Simulation summary

Compound & Space group & Case & Theory & Bulk elastic modulus [GPa] & experiment \\
\hline
Ti₄InGeC₂ & P6̄m2 & - & PBEsol & 152 & - \\
Sr-Mg-Al compound SrMgAl₄ & P6/mmm & - & r2SCAN & 48 & - \\
Y-Pd-In compound Y₃PdIn₅ & P6̄2m & - & r2SCAN & 76 & - \\
LiScGeO4 & Pnma & - & r2SCAN & 104 & - \\
barium calcium oxide (BaCa₃O₄) & P6₃/mmc & - & PET-OMat-S+D3(BJ) (machine-learned potential) & 92 & - \\
Nd-Cu-Ga compound Nd₃CuGa₃ & C2/m & - & r2SCAN & 62 & - \\
C15 ZrZn₂ & Fd3̄m & - & r2SCAN & 113 & - \\
PbTe3 & I4/mmm & - & r2SCAN+rVV10 & 49 & - \\
Ca₂Pd₄Ge₃As & P4̄m2 & - & r2SCAN & 98 & - \\
Ca-Ga compound Ca₃Ga₄ & Immm & - & r2SCAN & 39 & - \\
W-Rh-Ni compound WRhNi₂ & P4/mmm & fixed TaRhNi₂ cell & HSE06 & 221 & - \\
Zn-Ga-Al compound Zn₂Ga₅Al₂ & P1̄ & - & r2SCAN & 64 & - \\
SrZrO₂S & P4mm & - & PBEsol & 93 & - \\
Zr-Mn-Ga compound ZrMn₂Ga₄ & I4/mmm & - & r2SCAN & 98 & - \\
Sc-Pt-Sn compound Sc₆PtSn₂ & P6̄2m & - & r2SCAN & 79 & - \\
CaLaPd₂Pt₆B₂ & P6/mmm & - & r2SCAN & 176 & - \\
α-As₂Te₃ & - & - & r2SCANh, Reuss's bound, as under hydrostatic pressure & 13 & bulk modulus 24 GPa (powder, high-pressure X-ray diffraction) \\
InCr(BO₃)₂ & R3̄ & - & r2SCAN+U & 193 & - \\
SrGaAlTeSe₃ & Aem2 & - & PBEsol & 31 & - \\
Sc₄C₂SeS & P6̄m2 & - & r2SCAN & 128 & - \\
sodium bismuth sulfide (NaBiS₂) & R3̄m & - & r2SCAN+rVV10 & 47 & - \\
rocksalt NaF & Fm3̄m & - & HSE06 & 50 & bulk modulus 48.3 GPa (rock salt, single crystal, 298 K, adiabatic, from single-crystal elastic constants, ultrasonic pulse) \\
MgO & P3m1 & - & r2SCAN & 125 & MgO (Fm-3m): bulk modulus 162.2 GPa (298 K, isothermal) \\
Mg-Zn-Sn compound Mg₈Zn₂Sn & C2/m & - & r2SCAN & 44 & - \\
CsK(ClO₄)₂ & R3̄m & - & r2SCAN & 16 & - \\
rubidium lithium actinium antimonide (RbLi₂AcSb₂) & C2/m & - & PBEsol & 25 & - \\
barium silver zirconium fluoride (BaAg₂ZrF₈) & P2/m & - & r2SCAN & 41 & - \\
Ti-V-Mo compound TiV₆Mo₂ & C2/m & - & r2SCAN & 158 & - \\
PbSe3 & P21/m & - & r2SCAN+rVV10 & 20 & - \\
FeCo6Al5 & Cmmm & - & r2SCAN & 181 & - \\
hafnium titanium molybdenum carbide (HfTi₂Mo₃C₆) & R3m & - & r2SCAN & 308 & - \\
copper rhenium oxide (CuReO₄) & Cmcm & - & r2SCAN+U & 29 & CuReO4 (I41cd): bulk modulus 26 GPa (295 K, synchrotron X-ray diffraction in a diamond anvil cell with helium) \\